First-principles data

Within DFT (r2SCAN), NaTbSiO4 (space group Pnma) is found to have a cell volume per atom of 13 Å³/atom.

rhombohedral Mn<sub>4</sub>Se<sub>3</sub>S (space group R-3m) was studied in r2SCAN+rVV10, where its highest hole effective mass in any crystal direction equals 0.83 m₀, its splitting between the top two valence bands at the VBM equals 0.00 eV, its minimum CB to CB+1 separation ΔE<sub>min</sub> around the CBM equals 0.07 eV and its closest approach in energy of the top valence band to the next lower band around the VBM equals 0.00 eV.

HfF2 (space group I4/mmm) was studied in DFT-PBEsol, where its min. optical phonon freq. at Γ (imag. as negative) equals 136.3 cm^-1.

Within r2SCAN+rVV10, hexagonal KBeAs (potassium beryllium arsenide) (space group P6<sub>3</sub>/mmc) is found to have a mass per unit volume of 3.05 g cm⁻³ and a cohesive energy of 3.16 eV/atom.

Within DFT (r2SCAN), ZrCuSiAs-type LaZnAsO is found to have a modulus of elasticity in shear of 42 GPa and a modulus of elasticity of 106 GPa.

Within HSE06+D3, rosiaite (lead metaantimonate) is found to have a cell volume per atom of 14 Å³/atom. In experiments on it, the volume is 14.49 Å³/atom (diffraction).

Within r2SCAN+rVV10, orthorhombic thallium tetrathiophosphate (space group Cmc2<sub>1</sub>) is found to have a formation energy of -0.5 eV/atom.

monoclinic Sr<sub>2</sub>CuPdO<sub>4</sub> (strontium copper palladium oxide) (space group P2<sub>1</sub>/m) was studied in DFT (r2SCAN), where its maximum local magnetic moment equals 0.51 μ_B, its saturation magnetisation μ_0M_s equals 0.00 T and its ferromagnetic stabilization energy relative to the lowest competing magnetic order equals -101 meV per magnetic atom.

Within DFT-PBE, cubic FeCoRuGe (iron cobalt ruthenium germanide) (space group F-43m) is found to have a maximum local magnetic moment of 2.93 μ_B, a saturation magnetisation μ_0M_s of 1.09 T, an absolute spin polarisation at the Fermi level of 15 % and a ferromagnetic stabilization energy relative to the lowest competing magnetic order of 48 meV per magnetic atom. Measurements on it find a saturation moment per atom of 1.25 μB (5 K, isothermal magnetisation).

Within rev-vdW-DF2, a 2D slab of monoclinic WMoS<sub>2</sub>Se<sub>2</sub> (space group Pm) (2-layer slab) is found to have a cleaving energy of 0.4 J m⁻².

Within DFT-PBEsol, β-HGaO<sub>2</sub> (space group Pmn2<sub>1</sub>) is found to have a bulk modulus of 163 GPa.

schafarzikite-type zinc antimonite was studied in r2SCAN with independent particles and HSE06's gap, at 589 nm, where its optical birefringence at λ = 589 nm (provided ħω is below the direct bandgap) equals 0.057 and its index of refraction at λ = 589 nm (if hν is below the direct bandgap) equals 2.18.